Computed values

crystal	symmetry	system	functional	remark	result	experiment
crystalline Ti₃W gate electrode on amorphous hafnium silicate, with 2 interfacial O atoms per nm²	-	-	r2SCAN with HSE06 band edges	a learned potential made the glass; doubtful	p-type barrier height 4.779 eV	-
non-crystalline SiO₁.₂₄N₀.₅₀₇	-	-	r2SCAN+rVV10	a learned potential made the glass; the cells have voids; this method failed its lab check; its conductivities tend to be low	k_AF (T = 600 K) 1.19 W/mK	-
Fddd TiGe2(111) on P6/mmm MgB2(0001), fit 3	-	-	r2SCAN+rVV10	-	interfacial work of separation 2.50 J m-2; minimum interfacial distance 1.92 Å; junction contact potential -1.27 eV	-
barium yttrium silver sulfide (BaYAgS₃)	Cmcm	free carriers (electrons)	HSE06 + SOC	-	highest power factor normalised by the relaxation time at room temperature 3.9 ×10¹⁰ W/(m K² s); highest power factor normalised by the relaxation time at 600 K 11 ×10¹⁰ W/(m K² s); highest power factor normalised by the relaxation time at 900 K 20 ×10¹⁰ W/(m K² s)	-
ZnGa3ON3	P1	-	r2SCAN + SOC	-	n_i(900 K) 1.8e+15 cm^-3	-
intermetallic SrAg₉Zn₂	I4₁/amd	-	PBEsol	-	density ρ 8.96 g/cc; E_hull (compound itself excluded from the hull) 10 meV per atom; electronic DOS g(E_F) 0.29 per eV per atom	-
hexagonal niobium nitride (10-10) on an indium monoselenide (0001) [P6₃/mmc] substrate	-	-	r2SCAN+rVV10	-	minimum interfacial distance 3.26 Å; interface dipole barrier 0.02 eV	-
VMoF6	R-3	-	MVS	-	max. atomic spin moment m_s 2.551 Bohr magnetons	-
ScAs₃Se₆	R3m	-	rVV10	-	min. optical phonon freq. at Γ (imag. as negative) 10.99 cm^-1	-
CuSeS	P2₁3	-	r2SCAN	-	average volume per atom 17.7 Å3/atom	-
C3H12NNaO8P2	P-1	-	r2SCAN+rVV10	-	elastic stiffness constant C24 9.5 GPa; elastic stiffness constant C25 -3.4 GPa; elastic stiffness constant C26 2.8 GPa; elastic stiffness constant C34 12.2 GPa; elastic stiffness constant C35 -6.0 GPa; elastic stiffness constant C36 -5.4 GPa	-
GdAg₈CuHg₁₄Ga₈S₃₂	P-4	-	HSE06	-	calculated VBM–CBM gap 1.22 eV	-
strontium nickel silicide (Sr₃Ni₃Si₇)	Amm2	-	r2SCAN	-	interband contribution to ε_2 at 3 eV 14; interband contribution to ε_2 at 5 eV 8.3	-
HfNbMn4	F-43m	-	r2SCAN	-	Bader volume averaged over Hf sites 15.2 Å³; Bader volume averaged over Nb sites 17.8 Å³; Bader volume averaged over Mn sites 15.0 Å³	-
largely disordered Sc₃W gate electrode on amorphous zirconia	-	-	r2SCAN	a learned potential made the glass	separated-electrode WF 3.361 eV; work of separation W_sep without relaxation 5.412 J m-2	-
BaHg2F8	C2	-	r2SCAN	-	Hg–F nearest-neighbor distance 2.06 Å; Ba–F nearest-neighbor distance 2.69 Å	-
intermetallic Mo₂Fe₃Co	P6₃/mmc	-	r2SCAN + SOC	-	local orbital moment on Mo for spin quantisation along the c axis 0.002 Bohr magnetons; local orbital moment on Fe for spin quantisation along the c axis 0.050 Bohr magnetons; local orbital moment on Co for spin quantisation along the c axis 0.099 Bohr magnetons; m_orb(Mo) for M ∥ a 0.005 Bohr magnetons; m_orb(Fe) for M ∥ a 0.060 Bohr magnetons; m_orb(Co) for M ∥ a 0.085 Bohr magnetons	-
titanium dioxide (100) [P4₂/mnm] on a MgAs₄(101) substrate	-	-	r2SCAN+rVV10	-	interfacial work of separation 0.63 J m-2; minimum interfacial distance 1.96 Å; interface dipole barrier 1.02 eV	-
CrGeO₄	I4₁md	-	r2SCAN+U	-	shear modulus 137 GPa; E-modulus 348 GPa	-
yttrium manganese fluoride (YMnF₇)	P2₁/c	-	r2SCAN+U	without LO-TO splitting	highest Γ-point phonon frequency 722 cm^-1	-
non-crystalline 46.5Al₂O₃-45ZrO₂-8.5Lu₂O₃ (mol%)	-	-	r2SCAN+rVV10	a learned potential made the glass	harmonic heat capacity at 100 K 0.178 J/(g K); harmonic heat capacity at 150 K 0.291 J/(g K); harmonic heat capacity at 200 K 0.387 J/(g K); harmonic heat capacity at 250 K 0.463 J/(g K); harmonic heat capacity at room temperature 0.521 J/(g K); harmonic heat capacity at 400 K 0.599 J/(g K)	-
4Hb-TaSe₂	P6₃/mmc	P substitutional on Se (site 1 of 2), 1 of 24 replaced	HSE06+D3(BJ)	-	substitution energy E_sub 0.87 eV	-
amorphous Si0.7Be0.3O1.7 on GaN	-	-	r2SCAN with hybrid band edges	a learned potential made the glass	barrier height for holes going from the semiconductor to the insulator 1.54 eV	-
ditantalum boride (001) deposited on c-BN(100)	-	-	r2SCAN+rVV10 with HSE06 band edges	this method failed a lab check: a barrier's change between two metals on one substrate	n-type barrier height 2.01 eV; p-type barrier height 3.78 eV	-
C₂₁H₂₁NO	P1	-	r2SCAN+rVV10	-	magnitude of the N quadrupole coupling constant 4.00 MHz; highest N NQR frequency 3.06 MHz	-
intermetallic Mn₃NiIr₄	Pmmm	-	r2SCAN	-	bare Drude plasma energy 4.70 eV; lowest bare plasma energy over all polarisations 4.28 eV; solar energy absorption of an opaque layer 34 %; visible light transmission (VLT) through a 10 nm film 10 %; energy width ΔE of the hyperbolic window 0.00 eV; mean ε2 over 800–2500 nm (interband only, no Drude term) 53	-
molybdenum phosphide (0001) on a zirconium monogermanide (110) substrate	-	-	r2SCAN+rVV10	-	interfacial work of separation 3.59 J m-2; minimum interfacial distance 2.51 Å; junction contact potential 0.55 eV	-
strontium tin sulfide (SrSn₂S₄)	Pnma	-	r2SCAN+rVV10	-	CBM effective mass 0.80 m0	-
ordered MoSe₀.₅S₁.₅	P3m1	Nb substitutional on Mo, 1a site (0, 0, 0), most favorable growth conditions for the defect	r2SCAN+rVV10 with HSE06 band edges	-	defect formation energy at mid-gap -0.31 eV	-
YB₂C₂	P4/mbm	free carriers (electrons)	HSE06 + SOC	-	Seebeck coefficient S at T = 900 K and doping concentration 1e+18 cm⁻³ -12 uV/K; Seebeck coefficient S at T = 900 K and doping concentration 1e+19 cm⁻³ -12 uV/K; Seebeck coefficient S at T = 900 K and doping concentration 1e+20 cm⁻³ -12 uV/K; Seebeck coefficient S at T = 900 K and doping concentration 1e+21 cm⁻³ -10 uV/K	-
tantalum telluride (TaTe₂)	R-3m	-	r2SCAN+rVV10	-	plasma energy 3.96 eV; rms Fermi velocity ⟨v_F²⟩^(1/2) 5.08 ×10⁵ m/s; ρ_0 × λ 16.5 ×10⁻¹⁶ Ω m²; minimum plasma energy ħω_p 1.98 eV; ω_p,max 4.64 eV; resistivity–mean free path product along the best axis 12.4 ×10⁻¹⁶ Ω m²	TaTe2 (C2/m): plasma energy 2.83 eV (in the basal plane, 300 K, ab-plane reflectance)
Ag₃AsS₄	Pmn2₁	Cl substitutional on S, site 4b, x/a = 0.23, y/b = 0.66, z/c = 0.58	r2SCAN with HSE06 band edges	-	unpaired electron number in the q = +1 state 0.00; unpaired electron number in the q = 0 state 1; unpaired electron number in the q = -1 state 0.00	-